Calculated properties

Zn<sub>2</sub>OSe [No. 156], at a pressure of 1 GPa | DFT-PBEsol (remark: without LO-TO splitting) | highest optical phonon frequency at Γ: 474 cm-1
Ba<sub>5</sub>Pt<sub>2</sub>O<sub>9</sub> [No. 150], C<sub>O</sub> center, crystallographic site 3f, (x, y, z) = (0.15, 0, 0.5) | r2SCAN with HSE06 band edges | (2+/+) level relative to the valence band maximum: 0.56 eV | (2+/+) level's depth below the conduction band minimum: 3.11 eV | (+/0) level relative to the valence band maximum: 0.94 eV | (+/0) level's depth below the conduction band minimum: 2.73 eV | (0/−) level relative to the valence band maximum: 1.68 eV | (0/−) level's depth below the conduction band minimum: 2.00 eV
K4Ru2OF10 [I4/mmm] | DFT-r2SCAN | energy above the convex hull: 21 meV per atom | atomisation energy per atom: 4.12 eV/atom | mass density: 3.38 g cm⁻³
vacancy-ordered double perovskite Rb<sub>2</sub>SnBr<sub>6</sub> [No. 225] | HSE06+D3 | calculated bandgap: 2.29 eV
CaNpO<sub>4</sub> [No. 12] | DFT-HSE06 | calculated bandgap: 2.44 eV
tetragonal tungsten bronze Ba<sub>3</sub>TiNb<sub>4</sub>O<sub>15</sub> | DFT-r2SCAN | energy above the convex hull: 12 meV per atom | atomisation energy per atom: 6.61 eV/atom | mass density: 5.60 g cm⁻³
FeInO<sub>2</sub>Cl<sub>2</sub> [No. 25] | r2SCAN+U+rVV10 | V/N: 17.9 Å^3/atom
monoclinic Li<sub>2</sub>ZrO<sub>3</sub> [No. 15], conduction electrons | HSE06 + spin-orbit coupling | Seebeck coefficient at 600 K and a carrier concentration of 1e+18 cm⁻³: -586 μV K⁻¹ | Seebeck coefficient at 600 K and a carrier concentration of 1e+19 cm⁻³: -389 μV K⁻¹ | Seebeck coefficient at 600 K and a carrier concentration of 1e+20 cm⁻³: -208 μV K⁻¹ | Seebeck coefficient at 600 K and a carrier concentration of 1e+21 cm⁻³: -95 μV K⁻¹
Mg<sub>2</sub>WRh<sub>3</sub> [No. 123], Zn<sub>Mg</sub> center, on 1 of 8 sublattice sites | optB88-vdW (remark: doubtful: it includes the strain energy of another functional's geometry) | ΔE<sub>sub</sub>: 0.04 eV
CaSn<sub>3</sub>Br<sub>8</sub> [No. 166] | r2SCAN + spin-orbit coupling | SOC-induced valence-band spin splitting: 0.00 meV | valence-band spin-splitting constant: 0.00 eV Å | energy separation of the spin-split conduction bands: 0.00 meV | conduction-band spin-splitting coefficient α: 0.00 eV Å
Au<sub>2</sub>ZnGeTe<sub>4</sub> [No. 121] | rev-vdW-DF2 | E<sub>f</sub>: -0.11 eV/atom
YGe<sub>3</sub> (010)/BP (110) contact, lattice match 2 | r2SCAN+rVV10 with HSE06 band edges (remark: this method failed a lab check: a barrier's change between two metals on one substrate) | E<sub>c</sub> − E<sub>F</sub> at the interface: 1.15 eV | E<sub>F</sub> − E<sub>v</sub> at the interface: 0.803 eV
Zr<sub>5</sub>ZnSn<sub>3</sub> [No. 193], v<sub>Zr</sub><sup>×</sup> center, 4d site at (1/3, 2/3, 0), Zr-rich limit | DFT-r2SCAN | unrelaxed defect formation energy: 2.52 eV | total moment difference (final − initial): 0.0 μ_B
MnRhIrO<sub>6</sub> [No. 163] | r2SCAN+U | plasma frequency ω<sub>p</sub>: 1.70 eV | RMS Fermi velocity: 1.90 ×10⁵ m/s | ρ·λ: 34.6 ×10⁻¹⁶ Ω m² | lowest Drude plasma frequency: 1.66 eV | maximum plasma energy ħω_p: 1.79 eV | product of resistivity and electron mean free path along the most favourable axis: 33.2 ×10⁻¹⁶ Ω m²
Zn3TeS2 [Cc], self-trapped hole | DFT-r2SCAN (remark: no self-trapped carrier was found) | polaron binding energy: 0.00 eV
Mg<sub>3</sub>CdPd<sub>6</sub>Si<sub>2</sub> [No. 160] | DFT-r2SCAN | V/N: 16.1 Å^3/atom
Pt2SmGe2 [No. 129] | DFT-r2SCAN | L* (CIELAB colour): 73 | CIE a*: 10 | b* coordinate in CIELAB colour space: 8 | C*: 13
tetrataenite (NiFe) | DFT-PBEsol | V/N: 10.8 Å^3/atom [lab value: volume = 11.49 Å³/atom (diffraction)]
MgO, F<sub>O</sub>–H<sub>i</sub> complex | DFT-r2SCAN | pairing energy for F<sub>O</sub><sup>•</sup> + H<sub>i</sub><sup>•</sup> -> (F<sub>O</sub>-H<sub>i</sub>)<sup>••</sup> (positive if bound): -0.39 eV | pairing energy for F<sub>O</sub><sup>•</sup> + H<sub>i</sub>′ -> (F<sub>O</sub>-H<sub>i</sub>)<sup>×</sup> (positive if bound): 1.92 eV
C9H10BrNO [Cc] | r2SCAN+rVV10 | energy separation between the two highest valence bands: 0.00 eV
Ag<sub>3</sub>Sn [No. 44], (100)-oriented surface, 7.8 Å slab | DFT-r2SCAN | average nearest-neighbor distance: 2.812 Å | film thickness (nucleus to nucleus): 6.279 Å | shortest interatomic distance: 2.733 Å
Sc<sub>2</sub>SnS [No. 166], Mössbauer hyperfine parameters of 119Sn | DFT-r2SCAN | Sn isomer shift relative to CaSnO<sub>3</sub> or SnO<sub>2</sub>: 2.08 mm/s | tin quadrupole splitting Δ: 2.43 mm/s | main component V<sub>zz</sub> of the EFG tensor at Sn: -29.4 ×10²¹ V/m² | η of the EFG at Sn: 0.00
Cs<sub>3</sub>Hg<sub>2</sub>Br<sub>5</sub>Cl<sub>2</sub> [No. 139] | r2SCAN+rVV10 | E<sub>f</sub>: -1.40 eV/atom
perovskite SmCrO<sub>3</sub> | r2SCAN+U (remark: 4f levels left out) | energy above the convex hull: 0.0 meV per atom | mass density: 7.34 g cm⁻³ | μ<sub>net</sub> without 4f moments: 0.00 μB per formula unit [lab value: density = 7.352 g/cm³ (perovskite, from unit-cell volume)]